- NiHfGe (space group Pnma), Ni 2p core electrons, reference: NiAl, in space group 221: r²SCAN binding energy relative to the Fermi level 852.78 eV, core-level binding energy shift -0.02 eV, core-level shift in the initial-state approximation 0.09 eV, final-state contribution to the CLS -0.11 eV
- SnCa$_{3}$ (space group P6$_{3}$/mmc): r²SCAN average Bader volume of Ca 18.3 Å3, average Bader volume of Sn 59.8 Å3
- SnGa$_{3}$LaS$_{7}$ (space group P2$_{1}$/c): r²SCAN EFG V$_{zz}$ (La) -7.03 ×10²¹ V/m², EFG asymmetry parameter η at the La site 0.79, modulus of the lanthanum nuclear quadrupole coupling e²Qq/h 35.0 MHz, highest pure quadrupole resonance frequency of lanthanum 7.00 MHz, EFG V$_{zz}$ (Sn) -8.47 ×10²¹ V/m², EFG asymmetry parameter η at the Sn site 0.06
- RbCe2Cl6 (space group C2/c): HSE largest unsigned sphere-projected magnetic moment among cerium sites 1.25 μB
- Rh$_{2}$MgGe$_{2}$ (space group I4/mmm): r²SCAN EFG V$_{zz}$ (Mg) -0.82 ×10²¹ V/m², EFG asymmetry parameter η at the Mg site 0.00, modulus of the magnesium nuclear quadrupole coupling e²Qq/h 3.92 MHz, highest pure quadrupole resonance frequency of magnesium 1.18 MHz, EFG V$_{zz}$ (Rh) 0.41 ×10²¹ V/m², EFG asymmetry parameter η at the Rh site 0.00
- Mg3Nb2O8 (space group C2/m): r²SCAN elastic stiffness C44 55.0 GPa, elastic stiffness C55 67.6 GPa, elastic stiffness C66 61.2 GPa, elastic stiffness C15 16.6 GPa, elastic stiffness C25 -16.0 GPa, elastic stiffness C35 -6.5 GPa
- CuLuOS (space group P4/nmm), at 5 GPa: HSE theoretical min. direct gap 2.760 eV
- Heusler GaTiNi$_{2}$ (space group Fm-3m): GGA-PBEsol heat of formation -0.58 eV/atom; vs experiment: formation enthalpy = -170 kJ/mol, or -0.441 eV per atom (by high-temperature direct reaction calorimetry)
- ZrS$_{2}$ (zirconium disulphide) (space group Pbca): GFN1-xTB (tight binding) (remark: without LO-TO splitting) highest-frequency Γ mode without LO–TO splitting 360 cm-1; vs experiment: ZrS2 (1T trigonal (phase I), P-3m1): highest zone-centre phonon = 332.7 cm⁻¹ (powder, Raman scattering)
- CaMn$_{3}$O$_{13}$P$_{3}$ (space group P2$_{1}$/m): r²SCAN+U EFG V$_{zz}$ (Ca) -3.44 ×10²¹ V/m², EFG asymmetry parameter η at the Ca site 0.51, modulus of the calcium nuclear quadrupole coupling e²Qq/h 3.39 MHz, highest pure quadrupole resonance frequency of calcium 0.707 MHz
- YScO$_{3}$ (yttrium orthoscandate) (space group Ibca): r²SCAN compression modulus 162 GPa
- Ga$_{9}$Co$_{2}$La (10-10) surface (space group P6/mmm), no spin: GGA-PBEsol E$_{vac}$ − E$_{F}$ 3.55 eV